- monoclinic NbTi2HfN4 [C2/m]: PET-OMat-S (machine-learned potential) lowest Γ-point phonon frequency excluding acoustic modes (imaginary reported as negative) 87.70 cm^-1
- orthorhombic IrRuO4 [Cmmm]: MACE-MPA-0 (machine-learned potential) lowest Γ-point phonon frequency excluding acoustic modes (imaginary reported as negative) 149.2 cm^-1
- cubic PdLiTe [F-43m]: DFT-r2SCAN resistivity ρ at 300 K 19.9 micro-ohm cm
- D022 Pd3Nb [I4/mmm], [001]–[110] shear strain: +3.6%: DFT-PBEsol calculated band gap 0.00 eV
- hexagonal ThPbF6 [P-6m2]: r2SCAN+rVV10 magnetic moment per atom 0.00 μ_B/atom
- Ga2TeSe [R3m], sheet, 3 layers: PBEsol+D3 cleaving energy 0.36 J m-2
- orthorhombic CoUSi2 [Cmcm]: DFT-r2SCAN magnetic moment per atom 0.00 μ_B/atom
- tetragonal CeLiNS [P4/nmm]: r2SCAN+rVV10 ρ_calc 4.93 g/cm³, E_compound − E_competing phases 31 meV atom⁻¹, cohesive energy (E_coh) 5.24 eV per atom
- triclinic VZnF6 [P-1]: r2SCAN+U (remark: the magnetic order is undecided) maximum atomic magnetic moment μ_max 0.79 Bohr magnetons, μ_0M_s 0.12 T, lowest energy among non-FM spin configurations, referenced to FM 0.0 meV per magnetic atom
- TaHfC2 [P4/mmm]: DFT-r2SCAN lowest Γ-point phonon frequency excluding acoustic modes (imaginary reported as negative) 159.8 cm^-1, phonon-limited in-plane resistivity ρ_ab at 300 K 19.95 micro-ohm cm, c-axis electron-phonon resistivity at 300 K 14.55 micro-ohm cm, total EPC strength λ 0.652, 300 K electron mean free path 6.087 nm
- tetragonal TiZrBa2N4 [P4/nmm]: DFT-r2SCAN calculated band gap 0.92 eV
- β-tin [I4_1/amd], -1% isotropic strain within the (001) plane: GFN1-xTB (tight binding) V/N 21.8 Å³/atom; vs experiment: unstrained Sn (I41/amd): volume = 27.05 Å³/atom (diffraction)
- orthorhombic Mo2WSi6 [C222], neutral Mo vacancy (V_Mo), periodic cell with 36 atoms: rev-vdW-DF2 calculated energy of the lowest unoccupied state relative to the highest occupied state 0.000 eV
- hcp lead: WC (remark: doubtful) average Fermi velocity 10.46 10⁵ m/s
- CsLi2Sb [Fm-3m]: DFT-HSE06 calculated min. direct gap 1.73 eV, ρ_calc 3.98 g/cm³, E_compound − E_competing phases 266 meV atom⁻¹
- RbHg2PBr2 [P-4m2]: DD-RSH-CAM with spin-orbit coupling calculated energy by which the lowest direct gap exceeds the band gap with the DD-RSH-CAM functional 0.15 eV
- rhombohedral IrLa2I [R-3m]: r2SCAN+rVV10 magnetic moment per atom 0.00 μ_B/atom
- rock-salt AgBr [Fm-3m], at 8 GPa: GW (G₀W₀@PBE) calculated band gap 1.71 eV; vs experiment: AgBr (Fm-3m) at ambient pressure: band gap = 2.69 eV (single crystal, indirect)
- monoclinic BeNa2GeO4 [Pc]: DFT-r2SCAN ρ_calc 3.52 g/cm³, E_compound − E_competing phases 10 meV atom⁻¹, cohesive energy (E_coh) 4.85 eV per atom
- rhombohedral Sr4Se3S [R-3m]: r2SCAN+rVV10 calculated band gap 2.60 eV
- Janus SnSSe [P3m1], sheet, 1 layer: PBE+D3(BJ) cleaving energy 0.34 J m-2
- trigonal rubidium hexafluorostannate [P-3m1]: DFT-r2SCAN calculated min. direct gap 6.51 eV
- scheelite-type strontium tungstate: DFT (LDA) formation energy per atom -3.05 eV per atom; vs experiment: formation enthalpy = -1639 kJ/mol (298 K, Barin's thermochemical tables)
- trigonal Zn2SrP2 [P-3m1]: PET-OMat-S (machine-learned potential) Tr(κ_L)/3 at 300 K 6.171 W m-1 K-1, lattice contribution to the thermal conductivity normal to the c axis at 300 K 6.692 W m-1 K-1, lattice thermal conductivity parallel to c (300 K) 5.130 W m-1 K-1, direction-averaged lattice contribution to the thermal conductivity at 300 K with every element isotopically pure 6.425 W m-1 K-1
- vacancy-ordered double perovskite cesium hafnium iodide: GLLB-SC calculated band gap 3.64 eV
- K3B6O10Cl [R3m]: DFT-r2SCAN high-frequency dielectric constant ε_∞ (r2SCAN) 2.41
- Li2SiF6 [P312]: the Bethe-Salpeter equation (on r2SCAN's bands) BSE binding energy of the lowest singlet exciton 2.177 eV, energy of the first bright exciton relative to the lowest singlet exciton 0.000 meV, first bright exciton's total oscillator strength 0.16 per nm³, polarization-maximized oscillator strength of the lowest bright excitonic transition 0.2 per nm³, exciton singlet–triplet splitting 364.0 meV
- Mn3GeS4 [Pm-3m]: DFT-r2SCAN electron effective mass for density of states calculations 0.68 m_e, electron effective mass in the lightest direction 0.21 m_e, maximum directional electron effective mass 0.21 m_e, energy separation to the next conduction band at the CBM 0.01 eV, hole density-of-states effective mass 0.08 m_e, hole effective mass in the lightest direction 0.09 m_e
- monoclinic bismuth niobate [Cc]: r2SCAN+U ρ_calc 7.18 g/cm³, E_compound − E_competing phases 14 meV atom⁻¹; vs experiment: BiNbO4 (phase not stated): density = 7.297 g/cm³ (from XRD lattice parameters)
- cubic AuNi4Y [F-43m], spin polarisation off: DFT-r2SCAN V/N 13.8 Å³/atom
- NbW [P4/mmm], 3 + 3 superlattice: CHGNet 0.3.0 (machine-learned potential) V/N 17.2 Å³/atom
- rhombohedral Pb5Ba3S8 [R-3m]: r2SCAN+rVV10, averaged at 300 K avg. m_h* 0.22 m_e